Computed values

## Ca2Pt7CuP3 (No. 119)
r2SCAN results
absorption of a small sphere in water (400 to 700 nm): 19 μm²/μm³
absorption of a small sphere in water (700 to 1350 nm): 4.5 μm²/μm³

## Sr2LiAgP2 (No. 25)
r2SCAN+SOC results
remark: doubtful: it includes the strain energy of another functional's geometry
formation energy: -0.96 eV per atom

## YScAg2S4 (No. 35)
HSE06 results
mean distance from Sc to its 6 nearest neighbours: 2.647 Å

## U3ScSb5 (No. 193)
r2SCAN+rVV10 results
unscreened plasma energy of free electrons: 2.60 eV
least unscreened plasma energy over polarisations: 1.58 eV
lowest plasmon: 15.97 eV
sunlight absorbed by an opaque piece: 48 %
daylight through a 10 nm film: 21 %
width of hyperbolic range: 0.00 eV

## HfW (No. 65)
r2SCAN results
shear modulus: 60 GPa
Young's modulus: 163 GPa

## amorphous In0.62Sn0.24W0.14O1.83
r2SCAN with HSE06's shift results
remark: a learned potential made the glass
theoretical Tauc gap: 3.028 eV
refractive index at 633 nm: 2.114

## LaAgSb (No. 194)
MACE-MPA-0 (machine-learned potential) results
volume: 26.8 Å³ per atom

## DyWC2 (No. 62)
r2SCAN results
formation energy: -0.41 eV per atom

## TaNbPt2Pd8 (C2/m), +4.5% uniaxial strain along [100], other dimensions held
PBEsol results
theoretical band gap: 0.00 eV

## ZrMoO5 (C2/c), (001) surface, ending in half a plane of Zr over O
r2SCAN results
surface energy: 0.64 J/m²

## Lu2Si2O7 (P43212)
r2SCAN results
shear modulus: 82 GPa
Young's modulus: 212 GPa
lab value: Lu2Si2O7 (beta (type C), C2/m): Young's modulus 198 GPa (ceramic, 300 K, nanoindentation)

## ordered Mg1.5Zn0.5Ga (No. 65)
r2SCAN results
electrons per atom (filled shells, Zn 3d): 10
band centre from the Fermi level (filled shells, Zn 3d): -7.62 eV
electrons per atom (filled shells, Ga 4s): 1.6
band centre from the Fermi level (filled shells, Ga 4s): -6.10 eV
electrons per atom (filled shells, Ga 4p): 3.1
band centre from the Fermi level (filled shells, Ga 4p): -2.96 eV

## MgSc2O4 (No. 227), negative charge carriers (e⁻)
r2SCAN with spin–orbit coupling results
Seebeck coefficient at 900 K (doping 1e+18 per cm³): -695 μV/K
Seebeck coefficient at 900 K (doping 1e+19 per cm³): -497 μV/K
Seebeck coefficient at 900 K (doping 1e+20 per cm³): -302 μV/K
Seebeck coefficient at 900 K (doping 1e+21 per cm³): -130 μV/K

## SrAl2SiS6 (No. 15), (131) surface plane, top layer S, then Sr, from the bulk band edges
r2SCAN+rVV10 results
surface electron affinity: 3.80 eV

## RbUO3 (No. 221)
r2SCAN+U results
largest atomic moment: 0.94 μB
magnetisation: 0.00 T
lead of parallel spins over the best other order: -16 meV per magnetic atom
lab value: ordered moment 0.2 μB (for U, roughly, at a low temperature, by neutron diffraction, on a powder)

## Ca2ScTaO6 (No. 148)
SevenNet-0 (machine-learned potential) results
lowest optical phonon at the zone centre (negative if imaginary): -87.50 cm⁻¹

## KPt4B4 (No. 87)
r2SCAN results
states at the Fermi level: 0.31 per eV per atom

## MnGe2F6 (No. 15)
r2SCAN+U+rVV10 results
energy above hull: 113 meV/atom
density: 3.71 g/cm³

## Sr (No. 166)
r2SCAN results
colour CIELAB (L*): 83
colour CIELAB (a*): 1
colour CIELAB (b*): 0.00
colour CIELAB (C*): 1

## Nb2PdSe5 (No. 12)
HSE06 results
theoretical band gap: 0.00 eV
lab value: band gap 0 eV (a metal, no gap)

## Ti2ZnGa (P4/mmm)
r2SCAN results
elastic constant (C11): 227 GPa
elastic constant (C12): 46.2 GPa
elastic constant (C13): 85.7 GPa
elastic constant (C33): 169 GPa
elastic constant (C44): 104 GPa
elastic constant (C66): 38.3 GPa

## BaCa2SeO6 (No. 148)
PBE0 results
elastic constant C44: 42.46 GPa
highest zone-centre vibration of the computed cell: 716.2 cm⁻¹
energy of mixing from Ba3SeO6 and Ca3SeO6 in the R-3 structure: 92.99 meV/atom
Poisson's ratio (Hill average): 0.300
longitudinal speed of sound in a polycrystal: 6.047 km/s
transverse speed of sound in a polycrystal: 3.232 km/s

## La2InSb4 (No. 115)
r2SCAN+rVV10 results
states at Fermi level with spin-orbit coupling: 0.26 per eV per atom

## 3R-MoSe2 (No. 160), at 300 K
r2SCAN+rVV10 results
median speed (heat carriers along the best direction): 2.6 km/s
median lifetime (heat carriers along the best direction): 30 ps

## SrCaCdP2 (No. 36), at 600 K
r2SCAN+rVV10 results
cubic forces at classical thermal displacements percent of harmonic: 26
four phonon percent of heat carrying phonons scattering: 12
tunnelling percent of conductivity: 13

## c-BN, oxygen at the nitrogen position
PBE0 results
metastable transition level above valence band (+1/0): 5.82 eV
metastable transition level above valence band (0/-1): 5.77 eV

## Sc4ZrCo (No. 123)
r2SCAN with spin–orbit coupling results
orbital moments (spins along c, Zr): -0.003 μB
orbital moments (spins along c, Co): 0.043 μB
orbital moments (spins along a, Zr): 0.001 μB
orbital moments (spins along a, Co): 0.045 μB

## ZnAl2S4 (No. 121)
r2SCAN results
electron effective mass: 0.47 electron masses

## RbScO2 (No. 122)
HSE06 results
theoretical band gap: 4.99 eV

## ZnS0.5625Se0.4375/ZnS0.3125Se0.6875 on ZnS0.5625Se0.4375(001)
HSE06 with spin–orbit coupling results
electron barrier from the first layer into the second: -0.0510 eV
hole barrier from the first layer into the second: -0.206 eV
theoretical first layer's gap: 2.82 eV
theoretical second layer's gap: 2.56 eV

## La12Co5Rh (No. 12)
r2SCAN+rVV10 results
mean Bader basin volume (La): 32.4 Å³
mean Bader basin volume (Co): 24.8 Å³
mean Bader basin volume (Rh): 30.6 Å³

## BaLaCu10 (No. 47)
r2SCAN results
unscreened plasma energy of free electrons: 4.29 eV
least unscreened plasma energy over polarisations: 3.37 eV
plasmonic quality −ε1/ε2 at 633 nm: 0.66
sunlight absorbed by an opaque piece: 33 %
daylight through a 10 nm film: 40 %
width of hyperbolic range: 0.00 eV